Simulation summary

NbWS₄ (R3m)
functional: PBEsol+DMFT
Sommerfeld parameter γ: 6.648 mJ/(mol K²)

TiCo₂Cu (P4/mmm)
functional: PBEsol+DMFT
Sommerfeld parameter γ: 26.288 mJ/(mol K²)

CoNiPt₂ (Pmm2)
functional: PBEsol+DMFT
Sommerfeld parameter γ: 51.60 mJ/(mol K²)

NbP (I41md)
functional: PBEsol+DMFT
Sommerfeld parameter γ: 0.302 mJ/(mol K²)
lab value: Sommerfeld coefficient = 0.15 mJ/(mol K²) (below 10 K, from the heat capacity, on a single crystal)

BaCo6As2 (P4/mmm), +2.4% biaxial strain in the (001) plane, other dimensions held
functional: PBEsol+DMFT
Sommerfeld parameter γ: 170.10 mJ/(mol K²)

Co2NiCu3Sn2 (Pm), +1% uniaxial strain along [001]
functional: PBEsol+DMFT
Sommerfeld parameter γ: 29.840 mJ/(mol K²)

CoRh₂Pt (I4̄m2), in the unit cell of RuRh₂Pt
functional: PBEsol+DMFT
Sommerfeld parameter γ: 41.68 mJ/(mol K²)

ZrNiGe₄ (P4/mmm)
functional: PBEsol+DMFT
Sommerfeld parameter γ: 7.254 mJ/(mol K²)

ordered Hf₀.₅Ti₀.₅Mo (Fm3̄m)
functional: PBEsol+DMFT
Sommerfeld parameter γ: 8.604 mJ/(mol K²)

AlB2-type vanadium diboride (VB2) (P6/mmm)
functional: PBEsol+DMFT
Sommerfeld parameter γ: 3.489 mJ/(mol K²)
lab value: Sommerfeld coefficient = 4.74 mJ/(mol K²)

vanadyl molybdate (VMoO₅) (Cm)
functional: PBEsol+DMFT
Sommerfeld parameter γ: 5.369 mJ/(mol K²)

Sc₃Pd₂Au (P4/mmm)
functional: PBEsol+DMFT
Sommerfeld parameter γ: 10.254 mJ/(mol K²)

TiW₂Mn, (110) slab, ~9 Å thick, outermost Ti replaced by Zr
functional: PBEsol+DMFT
Sommerfeld parameter γ: 16.616 mJ/(mol K²)

V2Mo3 (R-3m)
functional: PBEsol+DMFT
Sommerfeld parameter γ: 8.735 mJ/(mol K²)

nickel disilicide (NiSi₂) (I4/mcm), in the unit cell of NiAl₂
functional: PBEsol+DMFT
Sommerfeld parameter γ: 3.249 mJ/(mol K²)

MoGe2 (P6222), (0001) surface, 6.7 Å film
functional: PBEsol+DMFT
Sommerfeld parameter γ: 7.551 mJ/(mol K²)